Calculated properties

[r2SCAN] Ag2BaS2 (I4_1/amd): hole effective mass in the heaviest direction = 3.02 m_e, energy separation between the highest and second-highest valence bands at the VBM k-point = 0.00 eV, minimum CB to CB+1 separation ΔE_min around the CBM = 0.00 eV, minimum splitting between the top two valence bands near the VBM = 0.00 eV
[PET-OMAD-S+D3(BJ) (machine-learned potential)] hexagonal zinc telluride (P6_3mc), uniaxial strain ε = +2.4% along [0001]: atomic volume = 27.3 Å³ per atom; vs experiment: unstrained ZnTe (P63mc): volume 27.59 Å³/atom (diffraction)
[PBE] Cr2Pr2Si4C (Cmmm): compression modulus = 127 GPa
[r2SCAN] PbCs2SF2 (Pmn2_1): atomic volume = 27.5 Å³ per atom
[r2SCAN] TiFeSi (Pnma): crystal density = 5.45 g cm⁻³, energy above the lowest-energy combination of other phases = -33 meV per atom, cohesive energy per atom = 5.32 eV atom⁻¹, total DOS at the Fermi energy = 0.25 per eV per atom; vs experiment: TiFeSi (ordered Fe2P-type superstructure, orthorhombic, Ima2): density 5.57 g/cm³ (directly measured density)
[r2SCAN] Cs2W2O7 (cesium ditungstate) (C2/c): crystal density = 5.07 g cm⁻³, energy above the lowest-energy combination of other phases = 62 meV per atom, cohesive energy per atom = 5.71 eV atom⁻¹
[a symmetry test for polarity (on r2SCAN's structure)] orthorhombic perovskite potassium cadmium fluoride: intrinsic coercive electric field E_c = 0.0 MV/cm
[PET-OMAD-S (machine-learned potential)] antiperovskite Ca3NBi (Pm-3m): speed of sound (longitudinal, polycrystalline) = 5.034 km/s, transverse acoustic velocity v_T in polycrystalline form = 3.198 km/s, θ_D from elastic constants = 369.6 K